We ran HSE06 on WRh in #51 and found that its lowest optical phonon at the zone centre (negative if imaginary) is 31.75 cm⁻¹. We ran HSE06 on a Mg vacancy defect in ordered Mg0.5Cd0.5O in #166 and found that its transition level above valence band (+2/-1) is 0.70 eV, its transition level below conduction band (+2/-1) is 2.23 eV, its transition level above valence band (-1/-2) is 0.80 eV and its transition level below conduction band (-1/-2) is 2.13 eV. We ran r2SCAN+rVV10 on a (02-21) slab of tellurium (Te) in #148 (Te termination above Te and Te) and found that its surface energy is 0.36 J/m2. When Ca2Cu15Zn2 in #166 is calculated with r²SCAN, the electrons per atom (filled shells, Cu 3d) is 9.8, the band centre from the Fermi level (filled shells, Cu 3d) is -3.12 eV, the electrons per atom (filled shells, Zn 3d) is 10 and the band centre from the Fermi level (filled shells, Zn 3d) is -7.73 eV. We ran r²SCAN on V4GaSnN2 in P-6m2 and found that its volume is 12.8 Å³/atom. When ordered Hf0.2Ti0.8S0.8Se1.2 in #156 is calculated with r2SCAN-L, the density of states within about 0.4 eV of the Fermi level is 0.325 states/eV per atom. We ran r²SCAN on HgBeS2 in #33 and found that its energy above hull is 44 meV/atom, its cohesive energy is 3.23 eV/atom, its density is 5.90 g/cm³ and its formation energy with spin-orbit coupling is -0.695 eV/atom. We ran r2SCAN+rVV10 on Sr3SbBr3 in #221 and found that its theoretical least direct gap is 1.83 eV and its theoretical band gap with spin-orbit coupling is 1.67 eV. When SnMgO2 in #11 (at the lattice parameters of SnCdO2) is calculated with r²SCAN, the theoretical smallest direct gap is 2.559 eV. We ran at 0 K, r2SCAN+rVV10 on NaY(SeO3)2 in #33 and found that its largest clamped Pockels coefficient r is 0.70 pm/V, its largest clamped n³r is 4.2 pm/V and its clamped n³r over the permittivity along the field in the best direction is 0.428 pm/V. We ran PBEsol on the BaO4(100) surface in #15 (thickness t = 4.9 Å) and found that its surface energy is 0.31 J/m2. When magnesium metagermanate (MgGeO3) in #51 is calculated with r²SCAN, the volume is 11.4 Å³/atom. When MgGeO3 (C2/c) is measured, the volume is 10.88 Å³/atom (293 K, diffraction). We ran r2SCAN+rVV10 with HSE06 band edges on a CaAgP(10-10)/BaZrN2(001) stack and found that its valence offset (film less substrate) is 1.16 eV and its conduction offset (film less substrate) is -0.678 eV. We ran DD-RSH-CAM on w-boron arsenide (under 8 GPa pressure) and found that its theoretical smallest direct gap is 3.260 eV. Measurements on BAs (F-43m) at ambient pressure find a smallest direct gap of 4.12 eV (298 K, ellipsometry). When the Si(111)/Ni2Si interface, with B segregated at the interface is calculated with r²SCAN, the interface energy is 0.68 J/m². We ran r²SCAN on Zr4AsN2S in #187 and found that its elastic constant (C11) is 278 GPa, its elastic constant (C12) is 112 GPa, its elastic constant (C13) is 129 GPa, its elastic constant (C33) is 316 GPa and its elastic constant (C44) is 135 GPa.